compound & method & unit cell volume \\
\hline
TaB2 (AlB2-type hexagonal, P6/mmm, Z = 1, ceramic, X-ray diffraction) & experiment & 26.8 Å³, or 8.93 Å³ per atom \\
KErO2 (R-3m, hexagonal axes, Z = 3, diffraction) & experiment & 189.3 Å³, or 15.78 Å³ per atom \\
GaCuS2 (I-42d, 16 atoms per cell, diffraction) & experiment & 300.1 Å³, or 18.75 Å³ per atom \\
Pr (fcc, Fm-3m, 4 atoms per cell, 298 K) & experiment & 137.4 Å³, or 34.35 Å³ per atom \\
Eu(FeAs)2 (I4/mmm, Z = 2, single crystal, 295 K, single-crystal X-ray diffraction) & experiment & 185.6 Å³, or 18.56 Å³ per atom \\
PrBi2IO4 (P4/mmm, Z = 1, diffraction) & experiment & 151.5 Å³, or 18.94 Å³ per atom \\
Yb2Ge2O7 (cubic, Fd-3m, 88 atoms per cell) & experiment & 949 Å³, or 10.78 Å³ per atom \\
ZnSO4 (Pnma, Z = 4, diffraction) & experiment & 275.4 Å³, or 11.48 Å³ per atom \\